DFT results

scheelite-type scandium vanadate (ScVO4) in No. 88 was studied in DFT (r2SCAN), where its S_vib at 50 K equals 3.6 J/(mol K), its S_vib at 100 K equals 19.2 J/(mol K), its S_vib at 200 K equals 62.4 J/(mol K), its S_vib at 298 K equals 100.8 J/(mol K), its S_vib at 600 K equals 187.8 J/(mol K) and its S_vib at 1000 K equals 259.8 J/(mol K).
CoAs (cobalt arsenide) in No. 62 was studied in DFT (r2SCAN), where its S_vib at 50 K equals 3.2 J/(mol K), its S_vib at 100 K equals 15.4 J/(mol K), its S_vib at 200 K equals 40.0 J/(mol K), its S_vib at 298 K equals 57.6 J/(mol K), its S_vib at 600 K equals 91.0 J/(mol K) and its S_vib at 1000 K equals 116.2 J/(mol K). As measured, CoAs (Pnma) has a standard entropy of 15.4 cal/(mol K) (CoP type, 298 K).
Within r2SCAN+rVV10, Bi2Ba2O2Te3 in No. 12 is found to have a S_vib at 50 K of 74.7 J/(mol K), a S_vib at 100 K of 171.0 J/(mol K), a S_vib at 200 K of 297.9 J/(mol K), a S_vib at 298 K of 380.7 J/(mol K), a S_vib at 600 K of 531.9 J/(mol K) and a S_vib at 1000 K of 645.3 J/(mol K).
InNiLa in No. 189 was studied in DFT (r2SCAN), where its S_vib at 50 K equals 21.3 J/(mol K), its S_vib at 100 K equals 57.3 J/(mol K), its S_vib at 200 K equals 104.1 J/(mol K), its S_vib at 298 K equals 132.9 J/(mol K), its S_vib at 600 K equals 184.5 J/(mol K) and its S_vib at 1000 K equals 222.6 J/(mol K).
WBi6O12 in No. 148 was studied in r2SCAN+rVV10, where its S_vib at 50 K equals 65 J/(mol K), its S_vib at 100 K equals 177 J/(mol K), its S_vib at 200 K equals 370 J/(mol K), its S_vib at 298 K equals 519 J/(mol K), its S_vib at 600 K equals 817 J/(mol K) and its S_vib at 1000 K equals 1053 J/(mol K).
Within DFT (r2SCAN), CdV2O6 (cadmium metavanadate) in No. 12 is found to have a S_vib at 50 K of 16.2 J/(mol K), a S_vib at 100 K of 52.2 J/(mol K), a S_vib at 200 K of 124.2 J/(mol K), a S_vib at 298 K of 183.6 J/(mol K), a S_vib at 600 K of 314.1 J/(mol K) and a S_vib at 1000 K of 421.2 J/(mol K).
Within DFT (r2SCAN), GaInF4 in No. 15 is found to have a S_vib at 50 K of 25.8 J/(mol K), a S_vib at 100 K of 63.6 J/(mol K), a S_vib at 200 K of 129.0 J/(mol K), a S_vib at 298 K of 177.6 J/(mol K), a S_vib at 600 K of 274.2 J/(mol K) and a S_vib at 1000 K of 348.6 J/(mol K).
GaTeCl in No. 58 was studied in r2SCAN+rVV10, where its S_vib at 50 K equals 19.2 J/(mol K), its S_vib at 100 K equals 48.0 J/(mol K), its S_vib at 200 K equals 89.4 J/(mol K), its S_vib at 298 K equals 117.0 J/(mol K), its S_vib at 600 K equals 167.7 J/(mol K) and its S_vib at 1000 K equals 205.5 J/(mol K).
PbFCl-type barium fluorochloride (BaClF) was studied in DFT (r2SCAN), where its S_vib at 50 K equals 12.3 J/(mol K), its S_vib at 100 K equals 38.1 J/(mol K), its S_vib at 200 K equals 79.2 J/(mol K), its S_vib at 298 K equals 106.8 J/(mol K), its S_vib at 600 K equals 157.5 J/(mol K) and its S_vib at 1000 K equals 195.6 J/(mol K).
Within DFT (r2SCAN), ZrW2O8 (zirconium tungstate) in No. 31 is found to have a S_vib at 50 K of 32 J/(mol K), a S_vib at 100 K of 85 J/(mol K), a S_vib at 200 K of 180 J/(mol K), a S_vib at 298 K of 255 J/(mol K), a S_vib at 600 K of 415 J/(mol K) and a S_vib at 1000 K of 546 J/(mol K). Experimentally, ZrW2O8 (P213) has a standard entropy of 257.9 J/(mol K) (298.15 K, integration of measured heat capacity).
Within DFT (r2SCAN), Ni4Y3B4C3 in No. 139 is found to have a S_vib at 50 K of 10 J/(mol K), a S_vib at 100 K of 56 J/(mol K), a S_vib at 200 K of 168 J/(mol K), a S_vib at 298 K of 265 J/(mol K), a S_vib at 600 K of 472 J/(mol K) and a S_vib at 1000 K of 641 J/(mol K).
Within r2SCAN+U, FeSrNaF6 in No. 19 is found to have a S_vib at 50 K of 23.4 J/(mol K), a S_vib at 100 K of 72.9 J/(mol K), a S_vib at 200 K of 166.5 J/(mol K), a S_vib at 298 K of 239.4 J/(mol K), a S_vib at 600 K of 384.3 J/(mol K) and a S_vib at 1000 K of 495.9 J/(mol K).